First-principles data

Compound & Space group & System & Functional & Result & experiment \\
\hline
antiperovskite Sc3InB & Pm-3m, cubic & - & PET-OMat-S (machine-learned potential) & softest optical mode frequency at q = 0 (negative if unstable) 117.5 1/cm & - \\
Zn2CdTe3 & Cmc21 & - & DFT-PBE & softest optical mode frequency at q = 0 (negative if unstable) 32.72 1/cm & - \\
Cu3Au-type PtCu3 & - & +2.4% [001] uniaxial strain & MEAM (force field) & softest optical mode frequency at q = 0 (negative if unstable) 100.8 1/cm & - \\
rhombohedral ZrTaSi2 & R-3m, rhombohedral & - & DFT-r2SCAN & softest optical mode frequency at q = 0 (negative if unstable) 138.6 1/cm & - \\
cubic W7Ta & Pm-3, cubic & - & EAM (force field) & softest optical mode frequency at q = 0 (negative if unstable) 107.2 1/cm & - \\
L12 YPt3 & Pm-3m & -1% biaxial strain in the (001) plane & DFT-PBEsol & softest optical mode frequency at q = 0 (negative if unstable) 124.1 1/cm; phonon-limited basal-plane resistivity at 300 K 13.91 μΩ·cm; ρph(300 K) along c 13.95 μΩ·cm; electron-phonon coupling parameter 0.283; electron MFP at 300 K 11.00 nm & - \\
PdAuSnSb & P3m1 & - & PET-OMAD-S (machine-learned potential) & softest optical mode frequency at q = 0 (negative if unstable) 66.09 1/cm & - \\
VNbCN & Pmm2 & - & MACE-MPA-0 (machine-learned potential) & softest optical mode frequency at q = 0 (negative if unstable) 134.5 1/cm & - \\
cubic Na3SbSe4 & - & - & DFT-PBEsol & softest optical mode frequency at q = 0 (negative if unstable) 59.80 1/cm & - \\
hexagonal PtSc2SnO6 & P-6m2, hexagonal & - & MACE-MPA-0 (machine-learned potential) & softest optical mode frequency at q = 0 (negative if unstable) -197.9 1/cm & - \\
rock-salt TaC & Fm-3m & +1% biaxial strain in the (001) plane & DFT-r2SCAN & softest optical mode frequency at q = 0 (negative if unstable) 508.4 1/cm; phonon-limited basal-plane resistivity at 300 K 24.76 μΩ·cm; ρph(300 K) along c 19.53 μΩ·cm; electron-phonon coupling parameter 1.086; electron MFP at 300 K 3.212 nm & unstrained TaC (Fm-3m): electron–phonon coupling constant 0.62; unstrained TaC (cubic face-centered, Fm-3m): resistivity 24 μΩ cm; unstrained TaC (fcc, Fm-3m): resistivity 30 μΩ cm (293 K) \\
InBCO & - & nanosheet & SevenNet-l3i5 (machine-learned potential) & softest optical mode frequency at q = 0 (negative if unstable) 52.71 1/cm & - \\
trigonal HfTaC2 & P-3m1, trigonal & - & DFT-PBEsol & softest optical mode frequency at q = 0 (negative if unstable) 45.79 1/cm; phonon-limited basal-plane resistivity at 300 K 35.63 μΩ·cm; ρph(300 K) along c 28.99 μΩ·cm; electron-phonon coupling parameter 0.735; electron MFP at 300 K 4.222 nm & - \\
monoclinic Cu2In2SSe3 & C2, monoclinic & - & DFT (LDA) & softest optical mode frequency at q = 0 (negative if unstable) 61.40 1/cm & - \\
trigonal MgBe2N2 & P-3m1, trigonal & - & DFT-PBEsol & softest optical mode frequency at q = 0 (negative if unstable) 325.5 1/cm; lattice thermal conductivity at 300 K, averaged over x, y and z 40.67 W/(m·K); lattice contribution to the thermal conductivity normal to the c axis at 300 K 47.21 W/(m·K); lattice contribution to the c-axis thermal conductivity at 300 K 27.58 W/(m·K); κl,avg (300 K, no isotope scattering) 42.67 W/(m·K) & - \\
α-WC & - & - & PET-OMat-S (machine-learned potential) & softest optical mode frequency at q = 0 (negative if unstable) 565.9 1/cm & - \\
hexagonal TiNb2C & P6_3/mmc, hexagonal & - & DFT-PBEsol & softest optical mode frequency at q = 0 (negative if unstable) -73.29 1/cm & - \\
TiZn3 & Fm-3m & - & DFT-PBEsol & softest optical mode frequency at q = 0 (negative if unstable) 160.1 1/cm; electron-phonon coupling parameter 0.268; electron MFP at 300 K 7.991 nm & - \\
ScY2AlN4 & Cmmm & - & DFT-PBEsol & softest optical mode frequency at q = 0 (negative if unstable) -214.9 1/cm & - \\
MoTiN2 & R3m & - & DFT-PBEsol & softest optical mode frequency at q = 0 (negative if unstable) 127.3 1/cm & - \\
hexagonal IrCuAl2 & P-6m2, hexagonal & using the AgCuAl2 cell parameters & DFT-PBEsol & softest optical mode frequency at q = 0 (negative if unstable) 63.20 1/cm & - \\
BiSbSeTe2 & - & nanosheet, biaxial strain ε∥ = -1% & DFT-PBE & softest optical mode frequency at q = 0 (negative if unstable) 35.33 1/cm & - \\
tetragonal LiBGeO4 & I-4, tetragonal & - & DFT-PBEsol & softest optical mode frequency at q = 0 (negative if unstable) 230.9 1/cm; lattice thermal conductivity at 300 K, averaged over x, y and z 19.41 W/(m·K); lattice contribution to the thermal conductivity normal to the c axis at 300 K 19.64 W/(m·K); lattice contribution to the c-axis thermal conductivity at 300 K 18.96 W/(m·K); κl,avg (300 K, no isotope scattering) 20.17 W/(m·K) & - \\
alpha-Ti & P63/mmc & -1.6% biaxial strain in the (0001) plane & DFT-PBEsol & softest optical mode frequency at q = 0 (negative if unstable) 122.1 1/cm; phonon-limited basal-plane resistivity at 300 K 46.94 μΩ·cm; ρph(300 K) along c 41.35 μΩ·cm; electron-phonon coupling parameter 0.536; electron MFP at 300 K 2.909 nm & unstrained Ti (P63/mmc): resistivity 48 μΩ cm (single crystal, along c, 273 K), electron–phonon coupling constant 0.38 (empirical, from tunnelling, Tc and specific heat); unstrained Ti (hcp (α), P63/mmc): resistivity 46.9 μΩ cm (single crystal, in the basal plane, 300 K) \\